Cd4S2SeTe (space group P3m1) was studied in HSE, where its average electron effective mass equals 0.13 m_0. Within HSE, Cs4RbF6 (space group R-3c) is found to have a maximum absolute site-projected moment within F spheres of 0.16 Bohr magnetons. Within r2SCAN+rVV10 with HSE06 band edges, CuMnAs(100)/MgCl2(0001) (remark: this method failed a lab check: a barrier's change between two metals on one substrate) is found to have an n-SBH of 1.80 eV and a p-SBH of 5.20 eV. orthorhombic Rb2LiCoF6 (space group Immm, #71) was studied in r2SCAN+U, where its theoretical Eg (direct) equals 2.44 eV. monoclinic YP5 (space group P2_1/m, #11) was studied in r2SCAN+rVV10, where its net magnetization equals 0.00 μB per atom. Within r2SCAN+rVV10, the Sc3InN(100)/KCl(100) interface is found to have a shortest nearest-neighbor distance across the interface of 2.79 angstrom and a potential step due to the interface dipole of 2.29 eV. tetragonal Zn4BeS5 (space group I-4m2, #119) was studied in r²SCAN, where its refractive index n⊥ for polarisation normal to c equals 2.306 and its refractive index nc (E ∥ c) equals 2.319. Within r2SCAN+rVV10, amorphous Ge34Se43Te23 (remark: a learned potential made the glass) is found to have an ε∞ of 9.29 and an ε(0) of 14.5. hexagonal AlNb3O6 (space group P6_322, #182) was studied in HSE, where its theoretical bandgap energy equals 2.07 eV. BaOsRhP2 (space group I-4m2) was studied in PET-MAD-S 1.6 (machine-learned potential), where its average volume per atom equals 20.2 Å3/atom. orthorhombic CePS (space group Pnma, #62) was studied in r²SCAN, where its theoretical bandgap energy equals 0.00 eV. Within r2SCAN+rVV10, Rb3Mg2US6 (space group C2/m) is found to have an E(VB) − E(VB−1) in the spin channel of the valence-band maximum of 0.54 eV and a depth of the opposite-spin valence-band top below the VBM of 0.59 eV. cubic NaBa4Sb3O12 (space group Im-3m, #229) (600 K) was studied in r²SCAN, where its phonon frequency below which 50% of the heat is carried equals 54 cm⁻¹ and its phonon frequency below which 90% of the heat is carried equals 248 cm⁻¹. Within r²SCAN, orthorhombic HfCuAl (space group Imm2, #44) is found to have a bare conduction-electron plasma energy Ep of 4.12 eV, a lowest bare plasma energy over all polarisations of 3.31 eV, an energy of the lowest plasmon mode of 15.69 eV, a −ε′/ε″ (633 nm) of 0.01, a solar-weighted absorptance of an optically thick sample of 47 % and a VLT (10 nm film) of 33 %. Ba3SrSi2 (space group Pmc21) was studied in r²SCAN, where its one-dimensional r.m.s. amplitude of vibration of barium atoms at 0 K equals 0.046 angstrom, its one-dimensional r.m.s. amplitude of vibration of strontium atoms at 0 K equals 0.054 angstrom and its one-dimensional r.m.s. amplitude of vibration of silicon atoms at 0 K equals 0.063 angstrom. B2 NiO was studied in PBEsol+U (remark: not the ground state), where its mean density of states in a window of roughly ±0.2 eV centred on EF equals 1.059 states/eV per atom, its mean Fermi speed equals 2.112 10⁵ m/s, its DOS spin polarization near EF equals -100 % and its maximum site-projected spin moment equals 1.596 Bohr magnetons. As measured, NiO (rhombohedrally distorted rocksalt, antiferromagnetic, Fm-3m) has an ordered moment of 1.9 μB (for Ni, 7.7 K, neutron powder diffraction). tetragonal Sr2MnPd3As4 (space group P-4m2, #115) was studied in r²SCAN, where its shortest Pd–As distance equals 2.53 angstrom, its shortest Mn–As distance equals 2.61 angstrom and its shortest Sr–As distance equals 3.35 angstrom. monoclinic Ta2AgPdAl2 (space group C2/m, #12) (in the Ta2CuPdAl2 lattice) was studied in SevenNet-l3i5 (machine-learned potential) (remark: without LO-TO splitting), where its highest-frequency Γ mode without LO–TO splitting equals 526 cm⁻¹. monoclinic Rb2ZnPH (space group P2_1/m, #11) was studied in HSE, where its theoretical Eg (direct) equals 2.69 eV and its theoretical electronic band gap Eg with SOC included equals 2.54 eV. MgIn2O4 (space group P4122) was studied in r²SCAN, where its electric field gradient Vzz at Mg equals -0.27 ×10²¹ V/m², its Mg quadrupolar asymmetry parameter ηQ equals 0.08, its Mg quadrupolar coupling constant CQ (absolute value) equals 1.30 MHz and its highest Mg NQR frequency equals 0.388 MHz. Within TPSS, rhombohedral BaNiCl6 (space group R-3m, #166) (at 2 GPa) (remark: doubtful: the gap is so narrow that the bands may be crossed or inverted) is found to have a theoretical smallest valence-to-conduction band gap at the same k-point of 0.035 eV. hexagonal PbTe (space group P6_3/mmc, #194) was studied in r2SCAN+rVV10, where its bulk modulus B equals 44 GPa. Measurements on PbTe (rock salt, Fm-3m) find a bulk modulus of 45.6 GPa (0 K, ultrasonic wave velocity in single crystal). Within r²SCAN, Li4AlIrO6 (space group C2) is found to have a N(EF) including spin-orbit coupling of 0.17 per eV per atom and a cohesive energy with SOC of 4.87 eV per atom. orthorhombic Pd8PtBi2 (space group Immm, #71) was studied in r²SCAN, where its theoretical bandgap energy equals 0.00 eV. Within evGW0@r2SCAN, rhombohedral Na7BiO6 (space group R3, #146) is found to have a theoretical bandgap energy of 3.52 eV. Within r²SCAN, La3Co7C2 (space group R-3m) is found to have an occupation n_5d per La atom of 2.6, a La 5d-band center vs. EF (occupied states) of -2.54 eV, an occupation n_4f per La atom of 0.3, a La 4f-band center vs. EF (occupied states) of -1.53 eV, an occupation n_3d per Co atom of 7.8 and a Co 3d-band center vs. EF (occupied states) of -1.71 eV. a crystalline MoZrN2/amorphous Al2O3 stack was studied in r²SCAN (remark: a learned potential made the glass; this method failed its lab check), where its eWF equals 3.320 eV. triclinic SrAl2Ga2S7 (space group P-1, #2) was studied in DFT-LDA (remark: doubtful: it includes the strain energy of another functional's geometry), where its formation energy per atom equals -1.17 eV per atom. Within r²SCAN, hexagonal CeFe2H6 (space group P6/mmm, #191) is found to have an energy above the hull (EAH) of 0.0 meV per atom, a cohesive energy of 3.35 eV per atom and a density of 5.59 g/cm³. Within r2SCAN+U ΔSCF, scaled to measurement, orthorhombic CaLuAlO4 (space group Pnma, #62) is found to have an est. first 4f-to-5d transition energy of Ce(III) in absorption of 2.48 eV. triclinic KCu2MoCl8 (space group P-1, #2) was studied in r2SCAN+U+rVV10, where its shortest Cu–Cl distance equals 2.23 angstrom, its shortest Mo–Cl distance equals 2.35 angstrom and its shortest K–Cl distance equals 3.11 angstrom. Within r²SCAN, tetragonal Y2MgCu (space group P4/mmm, #123) is found to have a G of 28.5 GPa, a modulus of elasticity of 72.6 GPa, a Poisson's ratio of 0.27, a density of 4.51 g/cm³, a bulk modulus of 52.6 GPa and a universal elastic anisotropy (AU) of 0.74.